According to r²SCAN, tetragonal MgAg₄Zn₄ (space group I4/mmm) has an absorption of a small sphere in water (400 to 700 nm) of 13 μm²/μm³ and an absorption of a small sphere in water (700 to 1350 nm) of 2.0 μm²/μm³.
At the r²SCAN level, orthorhombic Sc₃PdO (space group Cmcm) shows a permittivity at 633 nm (ε1) of -6.3 and a permittivity at 633 nm (ε2) of 14.
According to SevenNet-l3i5 (machine-learned potential), Hf substituting for Sn in SnSb2Te4 (space group R-3m) (1 in 4) (remark: doubtful: it includes the strain energy of another functional's geometry) has a substitution energy of -0.91 eV.
At the r²SCAN level, tetragonal HfFeCoSi₂ (space group I-4m2) shows a states at the Fermi level of 0.47 per eV per atom.
According to r2SCAN+rVV10, B4 magnesium selenide has a specific heat at 300 K of 0.445 J/(g K).
At the HSE06 level, rhombohedral InTi₂(PO₄)₃ (space group R-3c) shows a computed least direct gap of 2.94 eV and a computed band gap with spin-orbit coupling of 2.91 eV.
At the SCAN level, cubic IrGe (space group F-43m) (remark: doubtful: it includes the strain energy of another functional's geometry) shows an energy of formation of 0.10 eV/atom. Experiment gives IrGe (Pnma) a formation enthalpy of -66.21 kJ/mol, or -0.3431 eV/atom (direct synthesis calorimetry).
At the r²SCAN level, cubic CaYZn₂ (space group Fm-3m) shows a shear modulus of 34.3 GPa, a Young's modulus of 84.2 GPa, a Poisson ratio of 0.23, a density of 4.66 g/cm³, a hydrostatic bulk modulus of 51.5 GPa and a universal anisotropy index of 0.55.
At the r²SCAN level, the (10-10) surface of hexagonal Y₃Mg₃PdGa₂ (space group P-62m) (Y termination above Ga) shows a work function of 3.16 eV.
According to r2SCAN+rVV10, rhombohedral K₂TlLaBr₆ (space group R3) has a hole mass (in the ab plane) of 2.0 m_e and a hole mass (along c) of 6.1 m_e.
According to HSE06, tetragonal RuPdPt₂ (space group P4/mmm) has a computed band gap of 0.00 eV.
At the r2SCAN+rVV10 with HSE06 band edges level, P42/nmc ZrO2(001) on Fm-3m NaCl(100) shows a valence offset (film less substrate) of -1.04 eV and a conduction offset (film less substrate) of -2.03 eV.
At the r²SCAN level, orthorhombic LaYPt₁₀ (space group Pmmm) shows an energy of formation of -0.78 eV/atom.
At the r²SCAN level, monoclinic ZnGaAl₄ (space group P2₁/m) shows a computed band gap of 0.00 eV.
According to MACE-MPA-0 (machine-learned potential), tetragonal PtInSi (space group P4/nmm) (-0.75% uniaxial deformation along [110]) has an energy relative to the unstrained cell of 0.226 meV/atom and a uniaxial stress, positive in tension of -0.502 GPa.
At the HSE06 level, the hydrogen-hydrogen pair (Hᵢ–Hᵢ) in theta-aluminum oxide shows a metastable transition level above valence band (-1/-2) of 3.59 eV and a metastable transition level below conduction band (-1/-2) of 2.98 eV.
At the PET-MAD-S 1.6 (machine-learned potential) level, fluorite CdF2 (space group Fm-3m) (-2.25% uniaxial strain along [111]) shows a mean lattice thermal conductivity at 300 K of 4.755 W/(m K), a lattice thermal conductivity across the c axis at 300 K of 4.416 W/(m K), a lattice thermal conductivity along the c axis at 300 K of 5.433 W/(m K) and a mean lattice thermal conductivity at 300 K with a single isotope of each element of 4.772 W/(m K). As measured, unstrained CdF2 (Fm-3m) has a thermal conductivity of 4.4 W/(m K) (300 K, steady-state longitudinal heat flow) and a thermal conductivity of 4.3 W/(m K) (300 K).
At the r2SCAN+rVV10 level, triclinic C₁₈H₁₄N₂O₂ (space group P-1) shows a mean Bader charge (C) of 0.19 e, a mean Bader charge (O) of -1.16 e and a mean Bader charge (N) of -1.29 e.
According to HSE06, trigonal TbTmGeCl₂ (space group P3m1) (remark: 4f levels left out) has a computed least direct gap of 0.91 eV.
According to r²SCAN, ScZrAuZn (space group Pmm2) has a largest spin moment within a sphere of 0.45 μB.
According to r²SCAN, the (001) surface of monoclinic silicon pyrophosphate (O termination above P, from the bulk band edges) has a surface ionization energy of 11.16 eV.
At the r2SCAN+rVV10 level, tetragonal MgCdSe₂ (space group I-42d) shows a volume of 27.2 Å³/atom.
At the r2SCAN+rVV10 level, monoclinic hafnium triselenide (space group P2₁/m) (300 K) shows a lattice thermal conductivity (a) of 4.5 W/(m K), a lattice thermal conductivity (b) of 8.2 W/(m K) and a lattice thermal conductivity (c) of 0.91 W/(m K).
According to r²SCAN, tetragonal MgAg₂Ge (space group P4/mmm) has a field gradient Vzz (Ge) of 5.80 ×10²¹ V/m², a field gradient's asymmetry (Ge) of 0.00, a quadrupole coupling size (Ge) of 27.5 MHz and a highest NQR line (Ge) of 4.58 MHz.